First-principles data

r²SCAN predicts that Ba6O5F (C2/m) has a Cv (T = 50 K) of 98 J/(mol K), a Cv (T = 100 K) of 197 J/(mol K), a Cv (T = 200 K) of 264 J/(mol K), a Cv (T = 298 K) of 282 J/(mol K), a Cv (T = 600 K) of 295 J/(mol K) and a Cv (T = 1000 K) of 298 J/(mol K). r²SCAN predicts that LiCe3Pa3S8 (R-3m) has a cohesive energy (E_coh) of 5.76 eV per atom, a N(E_F) of 0.36 per eV per atom, a bare Sommerfeld coefficient of 12.6 mJ/(mol K²), a density ρ of 6.40 g/cm³ and a formation energy with SOC of -2.022 eV per atom. r²SCAN gives Cr2IrC (R3m) an energy above the convex hull of 57 meV per atom, a cohesive energy (E_coh) of 5.50 eV per atom, a N(E_F) of 0.69 per eV per atom, a bare Sommerfeld coefficient of 6.52 mJ/(mol K²), a density ρ of 11.79 g/cm³ and a formation energy with SOC of -0.072 eV per atom. r²SCAN gives MgZnMn4S8 (C2/m) an energy above the convex hull of 80 meV per atom, a cohesive energy (E_coh) of 3.79 eV per atom, a N(E_F) of 0.07 per eV per atom, a bare Sommerfeld coefficient of 2.4 mJ/(mol K²) and a density ρ of 3.62 g/cm³. r²SCAN gives ScZrNi2Sn2 (R3m) an energy above the convex hull of 9 meV per atom, a cohesive energy (E_coh) of 4.95 eV per atom, a N(E_F) of 0.59 per eV per atom, a bare Sommerfeld coefficient of 8.28 mJ/(mol K²), a density ρ of 7.09 g/cm³ and a formation energy with SOC of -0.692 eV per atom. r²SCAN predicts that Sr3LaSi8 (P-4m2) has an energy above the convex hull of 3 meV per atom, a cohesive energy (E_coh) of 4.38 eV per atom, a N(E_F) of 0.26 per eV per atom, a bare Sommerfeld coefficient of 7.4 mJ/(mol K²) and a density ρ of 3.84 g/cm³. r²SCAN gives Sc2Zr4Ga3C3 (C2/c) an energy above the convex hull of 76 meV per atom, a cohesive energy (E_coh) of 5.96 eV per atom, a N(E_F) of 0.33 per eV per atom, a bare Sommerfeld coefficient of 9.2 mJ/(mol K²) and a density ρ of 5.66 g/cm³. r²SCAN predicts that La2O2Te (P63/mmc) has a Cv (T = 50 K) of 34.5 J/(mol K), a Cv (T = 100 K) of 70.5 J/(mol K), a Cv (T = 200 K) of 102.0 J/(mol K), a Cv (T = 298 K) of 113.0 J/(mol K), a Cv (T = 600 K) of 121.5 J/(mol K) and a Cv (T = 1000 K) of 123.5 J/(mol K). r2SCAN+rVV10 predicts that amorphous Hf54Sc25La21 oxide (remark: a learned potential made the glass) has a phonon contribution to the entropy at 300 K of 2.54 k_B per atom and a zero-point energy of 63.8 meV per atom. r2SCAN+rVV10 gives YH2Br (P-3m1) a vib. entropy (50 K) of 7.6 J/(mol K), a vib. entropy (100 K) of 26.0 J/(mol K), a vib. entropy (200 K) of 55.6 J/(mol K), a vib. entropy (298 K) of 76.8 J/(mol K), a vib. entropy (600 K) of 126.0 J/(mol K) and a vib. entropy (1000 K) of 170.0 J/(mol K). r²SCAN gives YRhP (I4_1md) an energy above the convex hull of 9 meV per atom, a cohesive energy (E_coh) of 5.71 eV per atom, a N(E_F) of 0.44 per eV per atom, a bare Sommerfeld coefficient of 3.15 mJ/(mol K²) and a density ρ of 6.68 g/cm³. r²SCAN gives Ba2IrIn6 (P-3m1) an energy above the convex hull of 89 meV per atom, a cohesive energy (E_coh) of 3.30 eV per atom, a N(E_F) of 0.50 per eV per atom, a bare Sommerfeld coefficient of 10.71 mJ/(mol K²), a density ρ of 7.56 g/cm³ and a formation energy with SOC of -0.454 eV per atom. LDA predicts that BeTe (F-43m) has a linear CTE α_avg (300 K) of 6.960 ppm/K, a mode-averaged Grüneisen parameter at T = 300 K of 0.859, an isobaric heat capacity at 300 K of 40.84 J/(mol K) and a S at 298.15 K of 51.76 J/(mol K). Experimentally, it has a linear thermal expansion coefficient of 7.66 10⁻⁶/K (300 K, handbook value). r²SCAN gives Y2TiPt9 (P4/mmm) an energy above the convex hull of 1 meV per atom, a cohesive energy (E_coh) of 6.36 eV per atom, a N(E_F) of 0.55 per eV per atom, a bare Sommerfeld coefficient of 15.6 mJ/(mol K²), a density ρ of 16.65 g/cm³ and a formation energy with SOC of -0.981 eV per atom. r²SCAN predicts that Pa4VO10 (R-3m) has an energy above the convex hull of 66 meV per atom, a cohesive energy (E_coh) of 7.50 eV per atom, a N(E_F) of 0.60 per eV per atom, a bare Sommerfeld coefficient of 21.1 mJ/(mol K²), a density ρ of 9.91 g/cm³ and a formation energy with SOC of -3.615 eV per atom. r²SCAN predicts that amorphous Co55Fe24B21 (remark: a learned potential made the glass) has a phonon contribution to the entropy at 300 K of 2.97 k_B per atom and a zero-point energy of 49.7 meV per atom. r²SCAN predicts that MnPd4Au (Cmmm) has an energy above the convex hull of 4 meV per atom, a cohesive energy (E_coh) of 4.13 eV per atom, a N(E_F) of 0.59 per eV per atom, a bare Sommerfeld coefficient of 8.34 mJ/(mol K²), a density ρ of 12.26 g/cm³ and a formation energy with SOC of -0.290 eV per atom. r²SCAN gives ZrNi4Sn (F-43m) an energy above the convex hull of 29 meV per atom, a cohesive energy (E_coh) of 4.95 eV per atom, a N(E_F) of 0.83 per eV per atom, a bare Sommerfeld coefficient of 11.70 mJ/(mol K²), a density ρ of 9.11 g/cm³ and a formation energy with SOC of -0.358 eV per atom. r²SCAN gives BaAg2O4 (I4_1/a) a vib. entropy (50 K) of 16.1 J/(mol K), a vib. entropy (100 K) of 51.8 J/(mol K), a vib. entropy (200 K) of 116.2 J/(mol K), a vib. entropy (298 K) of 168.0 J/(mol K), a vib. entropy (600 K) of 276.5 J/(mol K) and a vib. entropy (1000 K) of 362.6 J/(mol K). r2SCAN+rVV10 predicts that Tl3CrNp2Te6 (C2/m) has an energy above the convex hull of 48 meV per atom, a cohesive energy (E_coh) of 3.75 eV per atom, a N(E_F) of 0.09 per eV per atom, a bare Sommerfeld coefficient of 2.5 mJ/(mol K²), a density ρ of 7.92 g/cm³ and a formation energy with SOC of -0.708 eV per atom. r²SCAN predicts that LaNiGaN (P4/nmm) has an energy above the convex hull of 50 meV per atom, a cohesive energy (E_coh) of 4.97 eV per atom, a N(E_F) of 0.34 per eV per atom, a bare Sommerfeld coefficient of 3.20 mJ/(mol K²) and a density ρ of 7.24 g/cm³. r²SCAN predicts that Mg6Rh5Ir (Immm) has an energy above the convex hull of 16 meV per atom, a cohesive energy (E_coh) of 4.16 eV per atom, a N(E_F) of 0.48 per eV per atom, a bare Sommerfeld coefficient of 13.7 mJ/(mol K²), a density ρ of 8.00 g/cm³ and a formation energy with SOC of -0.432 eV per atom. PET-OMAD-S (machine-learned potential) predicts that TaMoN (P4/nmm) has a lowest zone-center optical phonon frequency (negative if imaginary) of 119.3 cm-1, a linear CTE α_avg (300 K) of 4.327 ppm/K, a mode-averaged Grüneisen parameter at T = 300 K of 1.429, an isobaric heat capacity at 300 K of 61.38 J/(mol K) and a S at 298.15 K of 66.36 J/(mol K). r²SCAN predicts that Nb6MoFe (I4/mmm) has an energy above the convex hull of 47 meV per atom, a cohesive energy (E_coh) of 6.11 eV per atom, a N(E_F) of 0.75 per eV per atom, a bare Sommerfeld coefficient of 14.16 mJ/(mol K²) and a density ρ of 8.73 g/cm³.